Computed values

Task: estimate the MS2 result for ScGaAu2O6 in P2/m (remark: doubtful: it includes the strain energy of another functional's geometry).
Answer: mixing enthalpy with respect to Cmmm ScAuO3 and Cmmm GaAuO3 11.06 meV per atom

Task: estimate the r2SCAN+rVV10 result for F9KS2 in P-1.
Answer: average volume per atom 14.1 Å^3/atom

Q: What does DFT-r2SCAN give for LaIn2Al2 intermetallic in I4/mmm?
A: The ΔH_f is -0.33 eV/atom.

Task: estimate the DFT-r2SCAN result for SrScZrPt2 intermetallic in I-4m2.
Answer: Sr-4d N(E_F) per eV per Sr atom 0.72, Sc-3d N(E_F) per eV per Sc atom 0.97, Zr-4d N(E_F) per eV per Zr atom 1.69 and Pt-5d N(E_F) per eV per Pt atom 0.15

Task: estimate the DFT-r2SCAN result for Mg3InGaO6 in R3m (at 600 K).
Answer: median mean free path (MFP) of heat-conducting phonons 20 nm, median phonon group velocity (heat-carrying modes) 3.4 km/s and median phonon lifetime (heat-carrying modes) 6.1 ps

Q: What does r2SCAN+U give for the calcium manganese oxide CaMn3O5 in P21/m?
A: The ΔH_f is -2.33 eV/atom.

Experiment gives Ba3SrTa2O9 (P63/m) a volume of 16.35 Å³/atom (diffraction).
Q: What does DFT-r2SCAN give for Ba3SrTa2O9 in P63/m?
A: The average volume per atom is 16.5 Å^3/atom.

Q: What does DFT-r2SCAN give for HfZnAl intermetallic in Imma?
A: The elastic shear modulus is 93 GPa and the modulus of elasticity in tension is 223 GPa.

In experiments on WTe2 (Pmn21), the formation enthalpy is -38 kJ/mol (single crystal, 298.15 K, fluorine combustion calorimetry).
Q: What does r2SCAN+rVV10 give for 1T'-WTe2 in P21/m?
A: The ΔH_f is -0.12 eV/atom.

Q: What does r2SCAN+U and HSE06 give for CuNiFe4O8 in C2/m?
A: The frequency of the strongest IR mode is 560 cm⁻¹, the intensity of the strongest IR band is 1824 km/mol, the total IR intensity is 11612 km/mol and the highest longitudinal-optic (LO) polar mode frequency is 721 cm⁻¹.

Task: estimate the r2SCAN+U result for the magnesium nickel oxide Mg2NiO3 in P-3m1.
Answer: EFG tensor eigenvalue V_zz for Mg 0.087 ×10²¹ V/m², asymmetry parameter of the electric field gradient at Mg 0.00, Mg quadrupolar coupling constant C_Q (absolute value) 0.420 MHz, max. NQR freq. (Mg) 0.126 MHz, EFG tensor eigenvalue V_zz for Ni 0.113 ×10²¹ V/m² and asymmetry parameter of the electric field gradient at Ni 0.00

Task: estimate the DFT-r2SCAN result for Pd3CuAu in C2/c.
Answer: unscreened Drude plasma energy 4.96 eV, lowest principal unscreened plasma frequency 3.88 eV, plasmonic quality factor −ε_1/ε_2 at 633 nm 0.63, solar absorptance α_s (opaque) 32 %, visible light transmittance of a 10 nm film 27 % and hyperbolic window width 0.00 eV

Task: estimate the r2SCAN+U result for the strontium cobalt plutonium oxide SrCoPuO5 in C2/c.
Answer: energy above hull (E_hull) 135 meV per atom and D_calc 6.42 g cm⁻³

Q: What does DFT-PBEsol give for BCCr4 in I422 (+1.6% biaxial strain in the (001) plane, other dimensions held)?
A: The density of states within about 0.2 eV of the Fermi energy is 0.881 states/eV per atom, the total energy per atom referenced to zero strain is 10.77 meV per atom and the ⟨σ_∥⟩ (tension positive) is 11.76 GPa.

Q: What does DFT-r2SCAN give for SrPdGa6 intermetallic in P4/mmm (remark: metallic, and in good metals electrons carry most of the heat)?
A: The bulk-to-shear modulus ratio is 2.37, the longitudinal wave velocity is 4.15 km/s, the v_t is 2.16 km/s, the average elastic wave velocity v_m is 2.41 km/s, the Debye temperature is 268 K and the minimum lattice thermal conductivity is 0.65 W m⁻¹ K⁻¹.

Task: estimate the DFT-r2SCAN result for antiperovskite Co3FeN.
Answer: largest site-resolved magnetic moment 3.29 μ_B, saturation magnetization 1.81 T, spin polarization ratio at the Fermi energy (absolute value) 80 % and min(E_non-FM) − E_FM 103 meV per magnetic atom

Q: What does r2SCAN+rVV10 give for the thallium chromium telluride Tl2Cr3Te6 in C2/m?
A: The minimum Cr–Te interatomic distance is 2.73 Å and the minimum Tl–Te interatomic distance is 3.33 Å.

Q: What does r2SCAN with HSE06 band edges give for a Co atom occupying an In lattice site (Co_In) in indium titanium oxide In2Ti2O7 in C2/m (remark: further charges may be stable)?
A: The ZPL (h⁺ capture at q = -1) is 2.54 eV, the relaxation energy E_rel (hole capture, initial charge -1) is 0.68 eV, the average phonon energy ⟨ħω⟩ for hole trapping at a defect of charge -1 is 80 meV, the HR factor S, lower limit (h⁺ capture, charge state -1) is 8.5 and the photoluminescence peak energy for radiative recombination of a valence-band hole with the defect in charge state -1 is 1.86 eV.

Task: estimate the RPBE result for C15 HfCo2 in Fd-3m.
Answer: magnetic moment per atom 0.50 Bohr magnetons per atom

Q: What does HSE06 with spin–orbit coupling give for n-type conduction in As2Ca3InN in Immm?
A: The maximum PF/τ at 600 K with a Seebeck coefficient of at least 100 μV/K in magnitude is 4.6 ×10¹⁰ W/(m K² s).

Task: estimate the r2SCAN+rVV10 result for the silver vanadium fluoride AgV2F12 in P-1.
Answer: EFG tensor eigenvalue V_zz for Ag -20.0 ×10²¹ V/m², asymmetry parameter of the electric field gradient at Ag 0.10, EFG tensor eigenvalue V_zz for V -3.91 ×10²¹ V/m², asymmetry parameter of the electric field gradient at V 0.28, V quadrupolar coupling constant C_Q (absolute value) 4.91 MHz and max. NQR freq. (V) 1.04 MHz

Task: estimate the DFT-r2SCAN result for CdHgOSe in Pca21.
Answer: C44 9.6 GPa, C55 12.0 GPa and C66 12.3 GPa

Q: What does r2SCAN+rVV10 give for an Ag interstitial defect (Ag_i) in CdHgSSe in R3m (remark: may include the filling of a band)?
A: The E_b of one added Ag atom is -1.26 eV.

In experiments on Ta2Si (C16, I4/mcm), the density is 13.5 g/cm³.
Task: estimate the DFT-r2SCAN result for ditantalum silicide in Pnma.
Answer: elastic shear modulus 123 GPa, modulus of elasticity in tension 312 GPa, Poisson's ratio σ 0.26, D_calc 13.3 g cm⁻³, hydrostatic bulk modulus 220 GPa and universal elastic anisotropy (A_U) 0.48

Q: What does r2SCAN+U give for rhombohedral lanthanum cobalt manganite?
A: The vibrational free energy at 50 K is 59 meV per atom, the vibrational free energy at 100 K is 57 meV per atom, the vibrational free energy at 200 K is 46 meV per atom, the vibrational free energy at 298 K is 28 meV per atom, the vibrational free energy at 600 K is -66 meV per atom and the vibrational free energy at 1000 K is -248 meV per atom.

Task: estimate the DFT-r2SCAN result for SrPt4Ag intermetallic in F-43m (on the lattice of CaPt4Ag).
Answer: density of states within about 0.2 eV of the Fermi energy 0.520 states/eV per atom, free-carrier plasma energy averaged over all directions 4.417 eV and mean ρ_0 × λ over crystal directions 14.74 10⁻¹⁶ Ω m²

Q: What does r2SCAN+rVV10 give for Ge2P2Sr in R-3m?
A: The density of states within about 0.2 eV of the Fermi energy is 0.046 states/eV per atom.

Task: estimate the DFT-r2SCAN result for BO3Sb in P21/c.
Answer: E_g (r2SCAN, no SOC) 3.61 eV

Task: estimate the DFT-r2SCAN result for K2NdO15P5 in Cc (remark: signs depend on the cell's orientation).
Answer: linear EO (Pockels) coefficient r33 0.70 pm/V, linear EO (Pockels) coefficient r13 -0.56 pm/V, linear EO (Pockels) coefficient r62 0.46 pm/V, linear EO (Pockels) coefficient r23 0.38 pm/V, linear EO (Pockels) coefficient r11 -0.30 pm/V and linear EO (Pockels) coefficient r51 -0.28 pm/V

Task: estimate the DFT-r2SCAN result for the strontium platinum silicide SrPtSi in P4/nmm.
Answer: density of states within about 0.4 eV of the Fermi energy 0.572 states/eV per atom

Q: What does DFT-HSE06 give for a (10-10)-oriented surface of copper tantalum oxide Cu3Ta7O19 in P63/m (top layer a half layer of O, then 3 O, from the bulk band edges)?
A: The E_vac − E_CBM is 3.95 eV.

Q: What does r2SCAN+rVV10 give for C10H4F2 in P21/c?
A: The energy above hull (E_hull) is 516 meV per atom, the E_coh is 5.46 eV/atom and the D_calc is 1.57 g cm⁻³.